DFT results

Within r2SCAN, Mo substituting for Sb in double perovskite Ba2YSbO6 in Fm-3m (1 in 4) (remark: doubtful: the run may have ended in a false, metastable or unconverged electronic or spin state) is found to have a calculated largest gap near EF of 2.731 eV and a calculated energy separation between the highest filled and lowest empty states of 0.000 eV.

Tin substituting for zirconium (Sn_{Zr}) in Pb3Zr2TiO9 in Cm, No. 8 (1 in 6) was studied in HSE06, where its calculated largest gap near EF equals 3.776 eV and its calculated energy separation between the highest filled and lowest empty states equals 3.776 eV.

Experimentally, HgS (F-43m) has an optical gap of 0.54 eV (film, absorption edge from transmission and reflection). Oxygen substituting for sulfur (O_{S}) in beta-HgS (12.5% O) was studied in r2SCANh, where its calculated largest gap near EF equals 0.231 eV and its calculated energy separation between the highest filled and lowest empty states equals 0.231 eV.

Neutral interstitial hydrogen (H_{i}) in Mg3Y2Si3N8 in Pm, No. 6 (32-atom cell) was studied in HSE06, where its calculated largest gap near EF equals 2.655 eV and its calculated energy separation between the highest filled and lowest empty states equals 0.000 eV.

Within DD-RSH-CAM, a neutral magnesium antisite on the tin site (Mg_{Sn}) in MgGa2SnN4 in Pm, No. 6 (32-atom cell) (remark: doubtful) is found to have a calculated largest gap near EF of 0.921 eV.

Within HSE06, Br substituting for I (2-fold site) in Cd3SbClI2 in Pm (1 in 8) is found to have a calculated largest gap near EF of 1.341 eV and a calculated energy separation between the highest filled and lowest empty states of 1.341 eV.

Measurements on Si (Cmcm) find a band gap of 1.3 eV (orthorhombic o-Si24 (CAS zeolite type), quasidirect, approximate). open-framework Si (Si24) was studied in HSEsol, where its calculated largest gap near EF equals 0.950 eV and its calculated energy separation between the highest filled and lowest empty states equals 0.950 eV.

Vanadium substituting for zinc in ordered Hg0.75Zn0.25Te in R3m, No. 160 (1 in 4) was studied in HSEsol (remark: doubtful: the moment doesn't fit the electron count, so bands are partly filled on this k-mesh), where its calculated largest gap near EF equals 0.219 eV, its calculated energy separation between the highest filled and lowest empty states equals 0.000 eV, its M_tot per cell equals 2.75 μB and its largest local spin magnetic moment μ_spin equals 2.589 μB.

Within HSE06, Tl2PdHg2Cl8 in C2/m, No. 12 is found to have a calculated largest gap near EF of 3.186 eV and a calculated energy separation between the highest filled and lowest empty states of 3.186 eV.

Bismuth substituting for tellurium (Bi_{Te}) (site 2 of 4) in WMoSe2Te2 in P3m1, No. 156 (1 in 12) was studied in r2SCAN0 (remark: doubtful), where its calculated largest gap near EF equals 0.406 eV, its calculated energy separation between the highest filled and lowest empty states equals 0.000 eV and its M_tot per cell equals 1 μB.

When undoped RuSi4P4 (P1) is measured, the optical gap is 1.9 eV (at an unstated temperature, by diffuse reflectance). Within LDA, tin substituting for silicon (Sn_{Si}) (site 2 of 4) in RuSi4P4 in P1, No. 1 (1 in 16) is found to have a calculated largest gap near EF of 1.314 eV and a calculated energy separation between the highest filled and lowest empty states of 1.314 eV.

As measured, undoped LiNbO3 (R3c) has an optical gap of 3.8 eV (single crystal, onset of fundamental absorption, approximate). Within r2SCAN+D3(BJ), bromine substituting for oxygen (Br_{O}) in ferroelectric LiNbO3 (1 in 24) is found to have a calculated largest gap near EF of 3.013 eV and a calculated energy separation between the highest filled and lowest empty states of 0.000 eV.